Within BLYP, Mo2CrTaN4 (P-3m1) is found to have a formation energy of -0.7 eV per atom.
Within r²SCAN, MgIrNiIn (F-43m) is found to have a formation energy of -0.3 eV per atom.
Within MACE-MPA-0 (machine-learned potential), HfPtS4 (P-3m1) (remark: doubtful: it includes the strain energy of another functional's geometry) is found to have a formation energy of -0.9 eV per atom.
Within r²SCAN, Ag2ZnGeSe3Te (Amm2) is found to have a formation energy of -0.3 eV per atom.
Cd6Co (R-3) was studied in HSE06 (remark: doubtful), where its formation energy equals 0.0 eV per atom.
Within r²SCAN, Ti4MnPd3 (P4/mmm) is found to have a formation energy of -0.5 eV per atom.
Within HSE06+D3(BJ), 3R-tungsten diselenide (remark: doubtful: it includes the strain energy of another functional's geometry) is found to have a formation energy of -0.6 eV per atom. Experimentally, WSe2 (P63/mmc) has a formation enthalpy of -0.6402 eV/atom (298 K).
Within PBEsol, Na2TaSBr5 (I4mm) is found to have a formation energy of -1.2 eV per atom.
CaBPO5 (P3121) was studied in r²SCAN, where its formation energy equals -2.9 eV per atom.
Within PBEsol, ordered Mg0.5Zn0.5O (C2/m) is found to have a formation energy of -2.1 eV per atom.
Sc2ZrNi4Ge2Si2 (Immm) was studied in r²SCAN, where its formation energy equals -0.9 eV per atom.
Within r²SCAN, Nb4FeSi (P4/mcc) is found to have a formation energy of -0.3 eV per atom.
NaAlSe2 (I4/mcm) was studied in PET-OMAD-S (machine-learned potential), where its formation energy equals -1.0 eV per atom.
YAu2Ga (P6_3/mmc) was studied in r²SCAN, where its formation energy equals -0.7 eV per atom.
CaCu2Si (R-3m) was studied in PBEsol, where its formation energy equals -0.3 eV per atom.
Within r²SCAN, Ca6Ni2Cu (Immm) is found to have a formation energy of 0.0 eV per atom.
Within SevenNet-l3i5 (machine-learned potential), PdCuAsO (P4/nmm) is found to have a formation energy of -0.3 eV per atom.
Within PBEsol, Sr6CTeCl6 (P4/mmm) is found to have a formation energy of -1.7 eV per atom.
Within r²SCAN, K2CuH3 (Cmce) is found to have a formation energy of -0.2 eV per atom.
Within r²SCAN, Rb4BeO3 (P-1) is found to have a formation energy of -1.6 eV per atom.
Within r²SCAN, CsMg2Cd2As3 (P4mm) is found to have a formation energy of -0.6 eV per atom.
Rh3AgZn4 (P4/mmm) was studied in r²SCAN, where its formation energy equals -0.4 eV per atom.
Within rVV10, a sheet of MgBi2Te4 (R-3m) (1 layer) is found to have a formation energy of -0.3 eV per atom.
Cu2Au5 (C2/c) was studied in r²SCAN, where its formation energy equals 0.0 eV per atom.
Within MACE-MPA-0 (machine-learned potential), SnO2 (I-4) is found to have a formation energy of -1.5 eV per atom. Experimentally, SnO2 (tetragonal, P42/mnm) has a formation enthalpy of -580.7 kJ/mol (298 K).
Sc4ZrFe5 (P4/mmm) was studied in PBEsol, where its formation energy equals -0.1 eV per atom.
A15 V3Si (Pm-3n) was studied in BLYP, where its formation energy equals -0.3 eV per atom. As measured, it has a formation enthalpy of -185.6 kJ/mol (powder, calorimetry).
Within r²SCAN, Ta5Ge (Cmmm) is found to have a formation energy of -0.1 eV per atom.
Within r²SCAN, Rb2Ca(SeO3)2 (R-3m) is found to have a formation energy of -1.8 eV per atom.
Within r²SCAN, GaAl2BP4 (Amm2) is found to have a formation energy of -0.4 eV per atom.
Within PBEsol+D3(BJ), BaCaZnTe3 (Cmcm) (remark: doubtful: it includes the strain energy of another functional's geometry) is found to have a formation energy of -1.2 eV per atom.
Within r²SCAN, Zn7Ga (Fm-3m) is found to have a formation energy of 0.0 eV per atom.